Simulation summary

Compound	Space group	Case	Method	Result	measured
GaS	R-3m	(0001) surface	r2SCAN+rVV10	valence band maximum below the vacuum level 6.13 eV	GaS (P63/mmc): surface ionisation energy 6.5 eV (ultraviolet photoemission in ultrahigh vacuum)
RuAl2	Fddd	-2% biaxial strain in the (001) plane	DFT (r2SCAN)	length of lattice vector a 4.612 Å; lattice parameter b 7.820 Å; cell parameter along the c axis 8.870 Å; calculated density 6.438 g/cc; average nearest-neighbor distance 2.577 Å; shortest center-to-vertex distance in the Ru coordination polyhedron 2.577 Å	RuAl2 (orthorhombic TiSi2 type, Fddd): a = 8.011, b = 4.716, c = 8.788 Å (ceramic, powder XRD, on the paper's own axes); unstrained RuAl2 (Fddd): density 6.206 g/cm³ (X-ray)
Fe2WO6	P42/mnm	-	r2SCAN+U+rVV10	formation energy from the elements -1.92 eV atom⁻¹	-
LaMg2Ni9(0001)	R-3m	terminated by half a plane of Ni, with Mg beneath	DFT (r2SCAN)	local moment on the nickel atoms nearest the surface 0.65 Bohr magnetons	-